| compound | space group | experiment | method | remark | result |
|---|---|---|---|---|---|
| (C₁₂H₁₀O₄N₂)Cl₂ | C2, monoclinic | - | r2SCAN+rVV10 | - | elastic constant C46 0.9 GPa |
| La5Pd2Ge2 | Cmce | - | DFT (r2SCAN) | - | plasma frequency ω_p 1.96 eV; Fermi-surface rms average of v_F 2.12 ×10⁵ m/s; figure of merit ρ_0λ 29.6 ×10⁻¹⁶ Ω m²; plasma frequency along the direction where it is lowest 1.68 eV; maximum plasma frequency 2.20 eV; resistivity × MFP along the best axis 24.6 ×10⁻¹⁶ Ω m² |
| NbIrP | Pnma, orthorhombic | - | DFT (r2SCAN) | - | N(E_F) including spin-orbit coupling 0.34 per eV per atom; SOC-corrected cohesive energy 6.20 eV per atom |
| Pd₂Si (101̄0) [P6̄2m]/4H SiC (101̄0) stack | - | - | r2SCAN+rVV10 | - | smallest cross-interface atomic separation 1.91 Å; interface dipole barrier -0.328 eV |
| γ-Y2Si2O7 | P21/c | Y2Si2O7 (C2/m): thermal conductivity 5.4 W/(m K) (295 K) | Boltzmann equation in r2SCAN | - | coherence fraction κ_C/(κ_P + κ_C) at 300 K from r2SCAN BTE calculations 6.47 %; anisotropy factor κ_lat(max)/κ_lat(min) at T = 300 K from the BTE with the r2SCAN meta-GGA 1.23; lattice contribution to the thermal conductivity along the least conducting axis at 300 K, calculated by solving the BTE with the r²SCAN functional 5.33 W/(m K); r2SCAN BTE mode-averaged phonon linewidth normalized by frequency at 300 K 1.78 %; average κ_L at 300 K (BTE, r2SCAN) 5.87 W/(m K) |
| amorphous Al₂O₃-Ta₂O₅ (47 mol% Ta₂O₅, balance Al₂O₃) | - | - | r2SCAN with HSE06's shift | a learned potential made the glass | calculated E_g (Tauc) 4.977 eV; refractive index at 633 nm 1.892 |
| Ca3SnF2 | Cmcm | - | DFT (r2SCAN) | - | compression modulus 45 GPa |
| caesium cadmium bromide | P6₃/mmc, hexagonal | - | r2SCAN + spin-orbit coupling | - | valence-band spin splitting Δ_v 0.00 meV; spin-splitting parameter α of the valence band 0.00 eV Å; conduction-electron spin splitting 0.00 meV; conduction-band spin-splitting coefficient α 0.00 eV Å |